formula	symmetry	system	theory	remark	result	observed
monoclinic K₃Bi₂PuSe₆	C2/m, monoclinic	-	HSE06	-	theoretical Eg 2.38 eV	-
orthorhombic Sr₉La₆Al₆Tc₄O₃₅	Immm, orthorhombic	-	r2SCAN	-	compression modulus 169 GPa	-
monoclinic Zn₇Sb₂O₁₂	C2/c, monoclinic	-	r2SCAN	-	Vzz(Sb) -5.93 ×10²¹ V/m²; Sb-site field-gradient asymmetry parameter 0.28; magnitude of the Sb quadrupole coupling constant 77.9 MHz; highest NQR transition frequency for Sb 23.0 MHz	-
monoclinic Cs₃Yb(SO₄)₃	Cc, monoclinic	(010) facet, terminated by Cs (out of CsO), with O (out of CsO) and Cs beneath	r2SCAN	-	theoretical Eg(surface) 0.81 eV	-
rhombohedral Hf₄MoC₃N₂	R-3m, rhombohedral	-	r2SCAN	-	number of 2p electrons per nitrogen atom in filled states 4.2; centroid of the occupied N 2p PDOS (EF = 0) -5.18 eV	-
tetragonal NbAu	P4/mmm, tetragonal	-	r2SCAN	-	(ρλ)_max (worst transport axis) 13.0 ×10⁻¹⁶ Ω m²	-
GdCd4O(BO3)3	Cm	-	BLYP	in its own antiferromagnetic order	net magnetic moment μ 0.00 μ_B/atom	-
monoclinic PdSeO₃	P2₁/m, monoclinic	Hᵢ	r2SCAN+rVV10 with HSE06 band edges	-	ε(0/+) − Ev 1.16 eV; donor ionization energy (0/+) 1.69 eV; acceptor ionization energy (-/0) 2.25 eV; Ec − ε(-/0) 0.59 eV	-
cubic PdIn₆Ga₂O₈	Fm-3m, cubic	-	r2SCAN	-	Fröhlich coupling constant α for electrons 0.550; Eb (electron polaron) 32 meV; electron-polaron mass m_pol 0.20 m_e; hole Fröhlich coupling constant 3.25; binding energy E_pol of a hole polaron 198 meV; mean LO phonon frequency ωLO 58 meV	-
rock-salt TaC	-	(001) facet, 11.1 Å thick film	LDA	-	vacuum work function 4.06 eV	work function 4.3 eV ((001) face, experiment quoted from Aizawa)
trigonal BaSr₂Sb₂	P-3m1, trigonal	-	r2SCAN and r2SCAN+rVV10	-	ωLO,max 162 cm-1	-
Li2PbUBr8	P-1	-	r2SCAN+U	-	E_form -1.50 eV/atom	-
Ti11Co4Pt9	P2/m	-	r2SCAN	-	Ti 3d projected DOS at the Fermi level (states/eV per Ti atom) 0.76; Co 3d projected DOS at the Fermi level (states/eV per Co atom) 0.38; Pt 5d projected DOS at the Fermi level (states/eV per Pt atom) 0.22	-
Al4SiC4	P63mc	Al on Si's site, in the growth that favours it most	r2SCAN with HSE06 band edges	-	formation energy at the VBM for charge state 0 0.91 eV; formation energy at the VBM for charge state -1 1.00 eV	-
orthorhombic ordered Hf₂.₅Ti₂.₅Ge₃	Amm2, orthorhombic	-	r2SCAN	-	number of 5d electrons per hafnium atom in filled states 3.1; centroid of the occupied Hf 5d PDOS (EF = 0) -2.26 eV; number of 3d electrons per titanium atom in filled states 2.9; centroid of the occupied Ti 3d PDOS (EF = 0) -1.58 eV; number of 4s electrons per germanium atom in filled states 1.3; centroid of the occupied Ge 4s PDOS (EF = 0) -9.32 eV	-
In4GaP4Sb	Imm2	-	PBEsol	-	E_form -0.16 eV/atom	-
monoclinic Ag₂SiS₃	P2₁/c, monoclinic	-	r2SCAN	-	D_calc 4.38 g cm⁻³; energy above the convex hull of competing phases 3 meV atom⁻¹; E_coh 3.68 eV/atom	density 4.3988 g/cm³ (monoclinic, calculated from X-ray cell)
hexagonal LaGdZn₆Si₃	P-6, hexagonal	-	r2SCAN	-	mean Bader effective charge QB of La 1.42 e; mean Bader effective charge QB of Gd 1.50 e; mean Bader effective charge QB of Zn -0.03 e; mean Bader effective charge QB of Si -0.92 e	-
monoclinic Na₂PuAlH₈	P2/m, monoclinic	-	r2SCAN	-	E_hull 57 meV atom⁻¹; E_coh 2.61 eV/atom; D_calc 4.44 g cm⁻³; formation energy with SOC -0.295 eV/atom	-
hexagonal close-packed Ru	-	+2% uniaxial deformation along [1-100], cell otherwise fixed	GFN1-xTB (tight binding)	without LO-TO splitting	highest-frequency Γ mode without LO–TO splitting 187 cm-1	-
monoclinic Ba₂BS₆	P2₁/c, monoclinic	(001) facet, Ba-terminated, with S and S beneath	r2SCAN+rVV10	-	energy of filled surface states above the top of the valence band 0.24 eV; half the trace of the surface stress tensor (tensile positive) 0.0 N/m	-
rhombohedral Mo₃N₂	R-3m, rhombohedral	-	r2SCAN	-	mean Bader effective charge QB of Mo 0.95 e; mean Bader effective charge QB of N -1.43 e	-
monoclinic RbUCl₄	C2/c, monoclinic	-	r2SCAN+U	-	net magnetic moment μ 0.50 μ_B/atom	-
KNi3(PO4)(P2O7)	P21/c	-	r2SCAN+U	-	atomic volume 11.2 Å^3/atom	volume 11.23 Å³/atom (296 K, diffraction)